Compound & Space group & Case & Method & Remark & Result & measured \\
\hline
monoclinic AgP2Se6 & C2/c & - & HSE & - & theoretical Eg 0.0 eV & - \\
tetragonal MgHg2CdS4 & I-42m & - & r2SCAN+rVV10 & - & mean vibrational wavenumber of the Mg sublattice 259 1/cm; mean vibrational wavenumber of the Hg sublattice 56 1/cm; mean vibrational wavenumber of the Cd sublattice 97 1/cm; mean vibrational wavenumber of the S sublattice 244 1/cm & - \\
orthorhombic MgZnSe2 & Pmn2_1 & neutral Se vacancy defect (VSe), 2a position, fractional coordinates 0, 0.38, 0.26, selenium-rich environment & r2SCAN+rVV10 & - & formation energy E_f 4.0 eV & - \\
hexagonal Ti4Pd5 & P6_3/mcm & - & r²SCAN & - & net magnetic moment μ 0.0 μB per atom & - \\
Li2Ti3O7 & P21/m & - & HSE & - & high-frequency dielectric constant ε∞ 4.20; refraction index 2.05; Δn 0.222; normal-incidence reflectivity from ε∞ 0.118; electronic contribution to the polarizability 16.1 Å³ per formula unit & - \\
monoclinic bismuth uranate (Bi2UO6) & C2/m & - & r²SCAN & - & theoretical smallest direct band-gap energy Eg,dir 1.80 eV & - \\
tetragonal Cs2InH5 & P4/mmm & - & r2SCAN+rVV10 & - & bulk modulus 18 GPa & - \\
monoclinic Sr2BiRuO6 & P2_1/c & - & r²SCAN & - & mean Sr on-site force constant 102 N/m; mean Bi on-site force constant 178 N/m; mean Ru on-site force constant 472 N/m; mean O on-site force constant 133 N/m & - \\
WC-type niobium(III) nitride & - & - & r²SCAN & - & pressure derivative of the highest mode frequency 3.7 cm-1/GPa; mode Grüneisen parameter γ of the highest optical phonon 2.30; smallest Gruneisen parameter of phonon modes at 50 cm-1 and above 1.64; incompressibility 330 GPa & NbN (hexagonal epsilon-NbN, P63/mmc): bulk modulus 373.3 GPa (ceramic, 300 K, ultrasonic interferometry) \\
rhombohedral GeAs2Se4 & R-3m & - & GW (G₀W₀@r2SCAN) & - & theoretical smallest direct band-gap energy Eg,dir 0.86 eV; QP weight at the VBM 0.76; quasiparticle residue at the bottom of the conduction band 0.77; bandgap calculated with spin–orbit coupling (SOC) 0.74 eV; theoretical SOC-corrected minimum direct gap 0.80 eV & - \\
orthorhombic YSeI & Pmmn & - & r2SCAN+rVV10 shifted to the HSE06 gap & - & refractive index at 589 nm for light polarized along a 2.44; RI at 589 nm (along b) 2.45; refractive index at 589 nm for light polarized along c 2.32 & - \\
rhombohedral Sr2Pd3Bi & R-3m & - & r²SCAN & - & reflectance at a wavelength of 450 nm 51 %; reflectance at a wavelength of 550 nm 59 %; reflectance at a wavelength of 633 nm 59 %; reflectance at a wavelength of 650 nm 58 % & - \\
perovskite calcium zirconium sulfide & Pnma & Al substitutional on Zr (AlZr) & HSE & - & trap level Et − Ev (-/3+) 0.71 eV; trap depth Ec − Et (-/3+) 1.31 eV & - \\
rhombohedral MgIn2N2 & R-3m & - & r²SCAN & - & ⟨V_Bader⟩(Mg) 5.1 Å³; ⟨V_Bader⟩(In) 18.4 Å³; ⟨V_Bader⟩(N) 15.4 Å³ & - \\
monoclinic Ba2HgNpS6 & P2_1/c & - & r2SCAN+rVV10 & - & energy above hull (E_hull) 119 meV atom⁻¹; cohesive energy 4.39 eV per atom; mass density 5.63 g/cm^3; DFT+SOC formation energy -1.553 eV per atom & - \\
1T-platinum disulphide & - & S 2p, reference: 2H-TaS2, in space group 194 & r²SCAN & - & BE relative to the VBM 161.68 eV; core-electron binding energy shift (ΔCEBE) 0.87 eV; initial-state shift 1.00 eV; final-state relaxation component of ΔBE -0.13 eV & - \\
triclinic C24H38Si2 & P-1 & - & r2SCAN+rVV10 & - & G 5.7 GPa; E 14.5 GPa; Poisson's ratio σ 0.27; mass density 1.19 g/cm^3; bulk modulus B 9.8 GPa; A^U 2.1 & - \\
rhombohedral Li3Ga2 & R-3m & - & r²SCAN & - & electric field gradient Vzz at Ga 0.73 ×10²¹ V/m²; asymmetry parameter of the electric field gradient at Ga 0.00; Ga quadrupolar coupling constant CQ (absolute value) 3.02 MHz; highest pure quadrupole resonance frequency of gallium 1.51 MHz & - \\
CuGaSe2(110) covered by Si(110) & - & - & r2SCAN+rVV10 with HSE06 band edges & this method missed its lab check & CBO (Si relative to CuGaSe2) -0.06 eV & - \\
YRhIn5 & P4/mmm & - & r²SCAN & - & formation energy -0.5 eV per atom & - \\
Hf2S(10-12) on a CuAlSe2(110) substrate & - & - & r2SCAN+rVV10 & this method failed a lab check: work of separation & work of separation per unit area 2.31 J/m² & - \\
triclinic Hg3FeO6 & P-1 & - & r²SCAN & - & formation energy -0.6 eV per atom & - \\
CsC4O3SF9 & P21 & - & r2SCAN+rVV10 & - & S quadrupolar coupling constant CQ (absolute value) 3.84 MHz; highest pure quadrupole resonance frequency of sulfur 1.92 MHz & - \\
K2HfTiO5 & Cmc21 & - & r²SCAN & - & electron effective mass mn* (density of states) 14 m_e; effective density of states in the conduction band at room temperature 1.4e+21 per cm³; energy separation between the two lowest conduction bands 0.00 eV; hole mass 8.5 m_e; effective hole mass for density of states calculations 16 m_e; effective valence band density of states (300 K) 1.6e+21 per cm³ & - \\